Simulation summary

r2SCAN+rVV10 gives Rb2Ga2Se3 [C2/m] a cell volume per atom of 29 Å³ per atom.
r²SCAN predicts that Mn3Ni2RhP3 [Amm2] has a cell volume per atom of 12 Å³ per atom.
PBEsol gives TiPtNiZn [F222] a cell volume per atom of 13 Å³ per atom.
r2SCAN+rVV10 gives CsMnScSe3 [Cmcm] a cell volume per atom of 28 Å³ per atom.
SevenNet-l3i5+D3(BJ) (machine-learned potential) gives Ta2O5 [Pmmn] (+3% biaxial strain in the (001) plane) a cell volume per atom of 15 Å³ per atom. When unstrained Ta2O5 (Pmmm) is measured, the volume is 12.73 Å³/atom (diffraction).
SOGGA gives Sr3PdAs4 [Immm] a cell volume per atom of 26 Å³ per atom.
r²SCAN gives YPdZn [Pnma] a cell volume per atom of 19 Å³ per atom.
r²SCAN gives Hf2CoRhSb2 [Pm] a cell volume per atom of 19 Å³ per atom.
r²SCAN predicts that CoAu2In2 [P3m1] has a cell volume per atom of 19 Å³ per atom.
MACE-MPA-0 (machine-learned potential) predicts that LaZnGa2 [Cmcm] has a cell volume per atom of 21 Å³ per atom.
r²SCAN predicts that aluminium oxyfluoride [Pnma] has a cell volume per atom of 10 Å³ per atom.
PBEsol predicts that Mg3CdO4 [Pmmm] has a cell volume per atom of 10 Å³ per atom.
LAK predicts that NbCo2Ti [Fm-3m] has a cell volume per atom of 15 Å³ per atom.
r²SCAN gives Sr2Rh2Ge [Fdd2] a cell volume per atom of 23 Å³ per atom.
r²SCAN gives Sr3Cu2Zn4 [P-6m2] a cell volume per atom of 24 Å³ per atom.
r²SCAN gives ScWB4 [Immm] a cell volume per atom of 9 Å³ per atom.
MACE-MPA-0 (machine-learned potential) predicts that Sc3Bi2Se [Immm] has a cell volume per atom of 25 Å³ per atom.
r2SCAN+SOC predicts that Mg2GeSe4 [I-42m] has a cell volume per atom of 28 Å³ per atom.
r²SCAN predicts that Ti4Ni15Sb [P4/mmm] has a cell volume per atom of 12 Å³ per atom.
rev-vdW-DF2 predicts that PtN2O2 [R-3m] has a cell volume per atom of 14 Å³ per atom.
rev-vdW-DF2 gives HfSnS4 [P-3m1] (+0.5% biaxial strain in the (0001) plane) a cell volume per atom of 23 Å³ per atom.
PET-OMat-S (machine-learned potential) gives Y6Zn2AlIn3 [I4mm] a cell volume per atom of 25 Å³ per atom.
PBEsol gives Pd3In2 [P-3m1] a cell volume per atom of 18 Å³ per atom.
rVV10 predicts that SOI2 [P2_1/m] has a cell volume per atom of 30 Å³ per atom.